DFT results

1. Cu2InGaSe4 [I-4]: PET-OMAD-S (machine-learned potential) minimum optical phonon frequency ω_min at the Γ point (imaginary modes negative) 55.00 1/cm, mean linear thermal expansivity at 300 K 7.277 ppm/°C, mean Gruneisen parameter ⟨γ⟩ (300 K) 0.793, Cp (300 K) 191.36 J/(mol K), entropy at 298.15 K 308.08 J/(mol K)
2. YSc₄AlN₆ [P3̄m1]: GGA-PBEsol minimum optical phonon frequency ω_min at the Γ point (imaginary modes negative) 108.0 1/cm, mean linear thermal expansivity at 300 K 8.607 ppm/°C, mean Gruneisen parameter ⟨γ⟩ (300 K) 1.889, Cp (300 K) 233.3 J/(mol K), entropy at 298.15 K 202.2 J/(mol K)
3. AlBNP [Pmc21]: PET-OMAD-S (machine-learned potential) minimum optical phonon frequency ω_min at the Γ point (imaginary modes negative) 164.6 1/cm, mean linear thermal expansivity at 300 K 4.245 ppm/°C, mean Gruneisen parameter ⟨γ⟩ (300 K) 0.864, Cp (300 K) 65.56 J/(mol K), entropy at 298.15 K 50.24 J/(mol K)
4. NbPt3 [Pm-3m]: GGA-PBEsol minimum optical phonon frequency ω_min at the Γ point (imaginary modes negative) 107.3 1/cm, mean linear thermal expansivity at 300 K 8.669 ppm/°C, mean Gruneisen parameter ⟨γ⟩ (300 K) 2.720, Cp (300 K) 101.76 J/(mol K), entropy at 298.15 K 159.32 J/(mol K)
5. scheelite-type calcium molybdate (CaMoO4): PET-OMAD-S (machine-learned potential) minimum optical phonon frequency ω_min at the Γ point (imaginary modes negative) 104.3 1/cm, mean linear thermal expansivity at 300 K 14.44 ppm/°C, mean Gruneisen parameter ⟨γ⟩ (300 K) 1.413, Cp (300 K) 116.28 J/(mol K), entropy at 298.15 K 124.92 J/(mol K) [measured: linear thermal expansion coefficient 15.9 10⁻⁶/K (scheelite, polycrystal, 298 to 1123 K, dilatometry), Grüneisen parameter 0.884 (293 K, Hill average from single-crystal elastic constants), heat capacity 114.3 J/(mol K) (single crystal, 298 K), standard entropy 122.2 J/(mol K) (298.15 K, low-temperature calorimetry)]
6. RuSbS [P2₁/c]: PET-OMAD-S (machine-learned potential) minimum optical phonon frequency ω_min at the Γ point (imaginary modes negative) 102.9 1/cm, mean linear thermal expansivity at 300 K 6.497 ppm/°C, mean Gruneisen parameter ⟨γ⟩ (300 K) 1.332, Cp (300 K) 67.38 J/(mol K), entropy at 298.15 K 77.91 J/(mol K)
7. chalcopyrite BeGeAs₂: PET-OMAD-S (machine-learned potential) minimum optical phonon frequency ω_min at the Γ point (imaginary modes negative) 96.12 1/cm, mean linear thermal expansivity at 300 K 5.644 ppm/°C, mean Gruneisen parameter ⟨γ⟩ (300 K) 0.651, Cp (300 K) 85.68 J/(mol K), entropy at 298.15 K 108.08 J/(mol K)
8. SeO2 [P212121]: r²SCAN minimum optical phonon frequency ω_min at the Γ point (imaginary modes negative) 46.65 1/cm, mean linear thermal expansivity at 300 K 35.67 ppm/°C, mean Gruneisen parameter ⟨γ⟩ (300 K) 0.917, Cp (300 K) 58.80 J/(mol K), entropy at 298.15 K 70.71 J/(mol K) [measured: SeO2 (P42/mbc): heat capacity 58 J/(mol K); SeO2 (tetragonal, P42/mbc): standard entropy 66.7 J/(mol K) (298.15 K)]
9. Nb₂MoSi₆ [C222]: GGA-PBEsol minimum optical phonon frequency ω_min at the Γ point (imaginary modes negative) 155.8 1/cm, mean linear thermal expansivity at 300 K 6.946 ppm/°C, mean Gruneisen parameter ⟨γ⟩ (300 K) 1.596, Cp (300 K) 196.38 J/(mol K), entropy at 298.15 K 188.46 J/(mol K)
10. Nb₃Ru [P4/mmm]: GGA-PBEsol minimum optical phonon frequency ω_min at the Γ point (imaginary modes negative) 132.4 1/cm, mean linear thermal expansivity at 300 K 5.975 ppm/°C, mean Gruneisen parameter ⟨γ⟩ (300 K) 1.644, Cp (300 K) 96.44 J/(mol K), entropy at 298.15 K 125.04 J/(mol K)
11. PdTe₂ (palladium ditelluride) [Pa3̄]: PET-OMAD-S (machine-learned potential) minimum optical phonon frequency ω_min at the Γ point (imaginary modes negative) 51.37 1/cm, mean linear thermal expansivity at 300 K 11.25 ppm/°C, mean Gruneisen parameter ⟨γ⟩ (300 K) 1.616, Cp (300 K) 74.13 J/(mol K), entropy at 298.15 K 131.85 J/(mol K) [measured: PdTe2 (Cd(OH)2 (C6) type, P-3m1): linear thermal expansion coefficient 30 10⁻⁶/K (along c, 293 to 557 K, high-temperature X-ray diffraction); PdTe2 (CdI2 type, P-3m1): standard entropy 30.25 cal/(mol K) (298.15 K, heat capacity calorimetry); PdTe2 (P-3m1): heat capacity 76.74 J/(mol K) (300.74 K)]
12. La2SrSnO6 [R-3]: r²SCAN minimum optical phonon frequency ω_min at the Γ point (imaginary modes negative) 108.2 1/cm, mean linear thermal expansivity at 300 K 1.484 ppm/°C, mean Gruneisen parameter ⟨γ⟩ (300 K) 0.196, Cp (300 K) 208.0 J/(mol K), entropy at 298.15 K 244.5 J/(mol K)
13. HgBiAs [R3m]: GGA-PBEsol minimum optical phonon frequency ω_min at the Γ point (imaginary modes negative) 45.60 1/cm, mean linear thermal expansivity at 300 K 29.48 ppm/°C, mean Gruneisen parameter ⟨γ⟩ (300 K) 1.403, Cp (300 K) 77.04 J/(mol K), entropy at 298.15 K 163.95 J/(mol K)
14. Y₃InO [Pm3̄m]: PET-OMAD-S (machine-learned potential) minimum optical phonon frequency ω_min at the Γ point (imaginary modes negative) 113.5 1/cm, mean linear thermal expansivity at 300 K 10.96 ppm/°C, mean Gruneisen parameter ⟨γ⟩ (300 K) 1.532, Cp (300 K) 116.80 J/(mol K), entropy at 298.15 K 165.55 J/(mol K)
15. AgPbSb [F4̄3m]: GGA-PBEsol minimum optical phonon frequency ω_min at the Γ point (imaginary modes negative) 71.17 1/cm, mean linear thermal expansivity at 300 K 18.70 ppm/°C, mean Gruneisen parameter ⟨γ⟩ (300 K) 2.333, Cp (300 K) 76.65 J/(mol K), entropy at 298.15 K 155.70 J/(mol K)
16. ordered Mg₀.₄Cd₀.₆S [I4̄m2]: PET-OMAD-S (machine-learned potential) minimum optical phonon frequency ω_min at the Γ point (imaginary modes negative) 42.07 1/cm, mean linear thermal expansivity at 300 K 3.509 ppm/°C, mean Gruneisen parameter ⟨γ⟩ (300 K) 0.387, Cp (300 K) 45.50 J/(mol K), entropy at 298.15 K 66.52 J/(mol K)
17. HgBiP [P3m1]: PET-OMAD-S (machine-learned potential) minimum optical phonon frequency ω_min at the Γ point (imaginary modes negative) 67.15 1/cm, mean linear thermal expansivity at 300 K 27.23 ppm/°C, mean Gruneisen parameter ⟨γ⟩ (300 K) 1.863, Cp (300 K) 75.90 J/(mol K), entropy at 298.15 K 143.22 J/(mol K)
18. TaCo₂Al [P4/mmm]: r²SCAN minimum optical phonon frequency ω_min at the Γ point (imaginary modes negative) 144.0 1/cm, mean linear thermal expansivity at 300 K 8.261 ppm/°C, mean Gruneisen parameter ⟨γ⟩ (300 K) 1.791, Cp (300 K) 92.72 J/(mol K), entropy at 298.15 K 110.20 J/(mol K)
19. InAl₄As₄Sb [Imm2]: r²SCAN minimum optical phonon frequency ω_min at the Γ point (imaginary modes negative) 55.03 1/cm, mean linear thermal expansivity at 300 K 4.088 ppm/°C, mean Gruneisen parameter ⟨γ⟩ (300 K) 0.560, Cp (300 K) 225.5 J/(mol K), entropy at 298.15 K 307.7 J/(mol K)
20. TiPtSi [Pnma]: r²SCAN minimum optical phonon frequency ω_min at the Γ point (imaginary modes negative) 75.94 1/cm, mean linear thermal expansivity at 300 K 7.830 ppm/°C, mean Gruneisen parameter ⟨γ⟩ (300 K) 1.926, Cp (300 K) 67.23 J/(mol K), entropy at 298.15 K 80.61 J/(mol K)
21. BeCdSn2P4 [I-4]: PET-OMAD-S (machine-learned potential) minimum optical phonon frequency ω_min at the Γ point (imaginary modes negative) 74.10 1/cm, mean linear thermal expansivity at 300 K 4.372 ppm/°C, mean Gruneisen parameter ⟨γ⟩ (300 K) 0.555, Cp (300 K) 173.76 J/(mol K), entropy at 298.15 K 226.24 J/(mol K)
22. ScZr₃C [Pm3̄m]: GGA-PBEsol minimum optical phonon frequency ω_min at the Γ point (imaginary modes negative) 136.8 1/cm, mean linear thermal expansivity at 300 K 4.834 ppm/°C, mean Gruneisen parameter ⟨γ⟩ (300 K) 0.914, Cp (300 K) 115.45 J/(mol K), entropy at 298.15 K 154.45 J/(mol K)
23. HfAuIn [F4̄3m]: GGA-PBEsol minimum optical phonon frequency ω_min at the Γ point (imaginary modes negative) 139.1 1/cm, mean linear thermal expansivity at 300 K 8.141 ppm/°C, mean Gruneisen parameter ⟨γ⟩ (300 K) 1.684, Cp (300 K) 73.32 J/(mol K), entropy at 298.15 K 118.71 J/(mol K)
24. Ti₂MoIr [Fm3̄m]: PET-OMAD-S (machine-learned potential) minimum optical phonon frequency ω_min at the Γ point (imaginary modes negative) 181.9 1/cm, mean linear thermal expansivity at 300 K 7.866 ppm/°C, mean Gruneisen parameter ⟨γ⟩ (300 K) 1.826, Cp (300 K) 93.44 J/(mol K), entropy at 298.15 K 116.32 J/(mol K)
25. ordered Al₀.₄In₀.₆N [Imm2]: PET-OMAD-S (machine-learned potential) minimum optical phonon frequency ω_min at the Γ point (imaginary modes negative) 83.74 1/cm, mean linear thermal expansivity at 300 K 3.312 ppm/°C, mean Gruneisen parameter ⟨γ⟩ (300 K) 0.683, Cp (300 K) 36.24 J/(mol K), entropy at 298.15 K 36.70 J/(mol K)
26. B₂PN [I4̄2d]: PET-OMAD-S (machine-learned potential) minimum optical phonon frequency ω_min at the Γ point (imaginary modes negative) 381.6 1/cm, mean linear thermal expansivity at 300 K 2.203 ppm/°C, linear thermal expansivity normal to the c-axis at 300 K 2.674 ppm/°C, linear thermal expansivity along c at 300 K 1.261 ppm/°C, mean Gruneisen parameter ⟨γ⟩ (300 K) 0.619, Cp (300 K) 51.00 J/(mol K)
27. Ni₂Sn₃ [P6₃/mmc]: PET-OMAD-S (machine-learned potential) minimum optical phonon frequency ω_min at the Γ point (imaginary modes negative) 63.22 1/cm, mean linear thermal expansivity at 300 K 14.98 ppm/°C, mean Gruneisen parameter ⟨γ⟩ (300 K) 2.119, Cp (300 K) 122.80 J/(mol K), entropy at 298.15 K 185.40 J/(mol K)
28. Cu₃TiS₂Te₂ [Cmm2]: GGA-PBEsol minimum optical phonon frequency ω_min at the Γ point (imaginary modes negative) 62.62 1/cm, mean linear thermal expansivity at 300 K 9.658 ppm/°C, mean Gruneisen parameter ⟨γ⟩ (300 K) 0.533, Cp (300 K) 188.00 J/(mol K), entropy at 298.15 K 278.64 J/(mol K)
29. Heusler YCu₂In [Fm3̄m]: PET-OMAD-S (machine-learned potential) minimum optical phonon frequency ω_min at the Γ point (imaginary modes negative) 107.7 1/cm, mean linear thermal expansivity at 300 K 17.36 ppm/°C, mean Gruneisen parameter ⟨γ⟩ (300 K) 2.051, Cp (300 K) 99.64 J/(mol K), entropy at 298.15 K 160.96 J/(mol K)
30. InGaAl3N5 [Imm2]: GGA-PBEsol minimum optical phonon frequency ω_min at the Γ point (imaginary modes negative) 106.0 1/cm, relative permittivity εr (electronic contribution, averaged over directions) 5.552, mean linear thermal expansivity at 300 K 3.162 ppm/°C, mean Gruneisen parameter ⟨γ⟩ (300 K) 0.724, Cp (300 K) 168.2 J/(mol K), entropy at 298.15 K 147.2 J/(mol K)
31. Mo₂RhNi [P4/mmm]: r²SCAN minimum optical phonon frequency ω_min at the Γ point (imaginary modes negative) 145.2 1/cm, mean linear thermal expansivity at 300 K 7.589 ppm/°C, mean Gruneisen parameter ⟨γ⟩ (300 K) 2.147, Cp (300 K) 97.24 J/(mol K), entropy at 298.15 K 123.68 J/(mol K)
32. Cu₂HgSiS₄ [I4̄2m]: r²SCAN minimum optical phonon frequency ω_min at the Γ point (imaginary modes negative) 44.62 1/cm, mean linear thermal expansivity at 300 K 9.454 ppm/°C, mean Gruneisen parameter ⟨γ⟩ (300 K) 1.194, Cp (300 K) 179.28 J/(mol K), entropy at 298.15 K 255.20 J/(mol K)